DFT results

Calculations on GaSe, doped with 10^16.55 cm⁻³ Cd, grown at 740 °C with anion share 1 with r²SCAN yield a decimal logarithm of the hole number density per cubic centimetre of 16.40, a log10 of the compensating charge concentration in cm⁻³ of 12.57 and a supersaturation Δμ of -0.256 eV. Experimentally, RbDyO2 (R-3m) has a volume of 16.96 Å³/atom (diffraction). Calculations on RbDyO2 (R-3m, rhombohedral) with PBEsol, at 300 K with vibrations yield a PBEsol volume at 300 K including vibrational effects of 16.96 A^3/atom.